Cs$_{3}$CdGe$_{2}$Br$_{9}$ (No. 164)
functional: r2SCAN+rVV10
per-atom electron population of the occupied Cs(5p) states: 6.0
centre of gravity of the occupied Cs 5p states with respect to the top of the valence band: -7.59 eV
per-atom electron population of the occupied Cd(4d) states: 10
centre of gravity of the occupied Cd 4d states with respect to the top of the valence band: -8.25 eV
per-atom electron population of the occupied Ge(4s) states: 1.9
centre of gravity of the occupied Ge 4s states with respect to the top of the valence band: -6.50 eV

Ba2CuF7 (C2/c)
functional: r2SCAN
strongest IR peak position: 176 cm^-1
intensity of the strongest IR band: 328 km/mol
total infrared intensity: 1947 km/mol
highest polar LO phonon frequency: 678 cm^-1

MgCu$_{3}$Ga$_{3}$ (No. 148)
functional: r2SCAN
average Bader charge of Mg: 1.58 e
average Bader charge of Cu: -0.51 e
average Bader charge of Ga: -0.02 e

YBi$_{3}$Cr$_{4}$O$_{12}$ (No. 6)
functional: r2SCAN+U
abs(m$_{spin}$) on Cr (SOC): 2.39 μ_B

In2Ga2Te3S3 (Cm)
functional: BEEF-vdW
50th-percentile optical transition energy: 3.760 eV
energy of mixing ΔE$_{mix}$ (reference states: InGaS$_{3}$ and InGaTe$_{3}$, both in space group Cmc21): 60.31 meV per atom

CdSe/Cd$_{0.8125}$Zn$_{0.1875}$Se heterojunction, strained to Zn$_{0.125}$Cd$_{0.875}$Se (001)
functional: HSE06 + SOC
conduction band offset E$_{c}$(Cd0.8125Zn0.1875Se) − E$_{c}$(CdSe): 0.0798 eV
valence band offset E$_{v}$(CdSe) − E$_{v}$(Cd0.8125Zn0.1875Se): 0.0240 eV
calculated band gap E$_{g}$ of CdSe: 1.37 eV
calculated band gap E$_{g}$ of Cd0.8125Zn0.1875Se: 1.48 eV

PtCu$_{7}$Zn$_{4}$ (No. 2)
functional: r2SCAN
average Bader charge of Pt: -0.83 e
average Bader charge of Cu: 0.00 e
average Bader charge of Zn: 0.21 e

Y$_{3}$IrPt$_{2}$Sn$_{3}$ (No. 189)
functional: PBEsol + SOC
transition temperature T$_{c}$ calculated with μ* set to 0.10: 0.00 K
transition temperature T$_{c}$ calculated with μ* set to 0.16: 0.00 K

CuAl$_{5}$S$_{8}$ thiospinel
functional: r2SCAN
d$_{NN}$(Cu–S): 2.27 angstrom
d$_{NN}$(Al–S): 2.30 angstrom

Sr$_{7}$Ge$_{3}$ (No. 186)
functional: r2SCAN
d$_{NN}$(Sr–Ge): 3.14 angstrom

ordered Cd$_{0.5}$Hg$_{0.5}$S (1 0 0) (No. 115), 14.5 Å film
functional: HISS
calculated smallest direct gap: 2.004 eV

Ag2InGaO4 (P-6m2)
functional: r2SCAN
E$_{f}$: -1.28 eV atom⁻¹

LaScAl$_{2}$ (No. 123)
functional: PBEsol
average DOS within approximately ±0.2 eV of the Fermi level: 0.536 states/eV per atom
mean Fermi velocity ⟨v$_{F}$⟩: 3.875 10⁵ m/s
shear modulus (VRH average): 37.36 GPa
E$_{Hill}$: 94.10 GPa
elastic modulus C$_{11}$: 79.44 GPa
elastic modulus C$_{12}$: 57.70 GPa

CaCoAgGe (No. 129)
functional: r2SCAN
remark: With all its spins parallel, the crystal lies 0.22 meV per spin above this order in r2SCAN, which is far less than in the model. So its spins don't follow the model, and none of these values can be relied on
molecular-field ordering temperature: 40 K
paramagnetic Curie–Weiss temperature: -148 K

LaNiPt$_{2}$ (No. 166)
functional: r2SCAN
μ_Pt: 0.08 μ_B

zinc-blende SiGe (F-43m), B on Ge's site next to interstitial O, an ordered alloy
functional: HSE06
binding energy E$_{b}$ for Fermi energy at the valence band edge (> 0 is attractive): 0.81 eV
binding energy E$_{b}$ for Fermi energy at mid-gap (> 0 is attractive): 0.81 eV
binding energy E$_{b}$ for Fermi energy at the conduction band edge (> 0 is attractive): 0.81 eV
binding energy E$_{b}$ for neutral defects (> 0 is attractive): 0.81 eV

Fe$_{2}$O$_{3}$ (No. 206)
functional: r2SCAN+U
average on-site IFC (Fe): 235 N/m
average on-site IFC (O): 194 N/m

NaLiBrCl (No. 186)
functional: r2SCAN+rVV10
calculated E$_{g}$^dir: 5.62 eV

V(PO$_{4}$)F (1 1 0) (No. 15), terminated by a half layer of V over O, from the bulk band edges
functional: HSE06
surface electron affinity (EA): 6.91 eV

MgAuCu2 (P4/mmm), neutral Au vacancy, 32-atom cell, from the pure elements
functional: LDA
remark: doubtful: it includes the strain energy of another functional's geometry
formation enthalpy: 2.11 eV

Ti$_{3}$Cu$_{4}$Sn$_{2}$ (No. 189)
functional: PBEsol
softest optical mode frequency at q = 0 (negative if unstable): 51.27 cm^-1

ordered AlSb$_{0.25}$As$_{0.75}$ (No. 215), C substituting for Sb (C$_{\mathrm{Sb}}$)
functional: HSE06
acceptor ionization energy (−1/0): 0.08 eV
(−1/0) charge transition level below the CBM: 1.28 eV

ThOS (No. 129)
functional: HSE06
calculated electronic band gap: 1.99 eV
experiment: band gap = 2.22 eV (single crystal, single-crystal optical absorption)

Cd$_{3}$BeTe$_{4}$ (No. 121), at 300 K
functional: r2SCAN+rVV10
a-axis κ$_{ph}$ within one 100 nm crystallite: 2.2 W m⁻¹ K⁻¹
intragrain lattice thermal conductivity along b for a grain size of 100 nm: 2.2 W m⁻¹ K⁻¹
phonon thermal conductivity in the c direction inside one 100 nm grain: 1.7 W m⁻¹ K⁻¹